Computed values

## GeSiC2 (P-6m2)
LDA results
computed band gap: 1.35 eV

## LiInSi2As4 (I-4)
HSE06 results
computed band gap: 1.73 eV

## NOU (R-3m)
HSE06 results
computed band gap: 1.27 eV

## c-boron arsenide
GW (G0W0 from PBEsol) results
computed band gap: 1.67 eV
experiment: band gap = 1.82 eV (cubic (zinc blende), single crystal, 300 K, UV-visible absorption)

## AlSSbSe2 (Pnma)
HSE06 results
computed band gap: 2.00 eV

## Cl5CsZn2 (P31m)
r2SCAN+rVV10 results
computed band gap: 4.39 eV

## Cd2SnSe4 (P-42m)
DD-RSH-CAM with spin-orbit coupling results
computed band gap: 1.91 eV

## pilsenite (Bi4Te3) (R-3m)
HSE06 results
computed band gap: 0.00 eV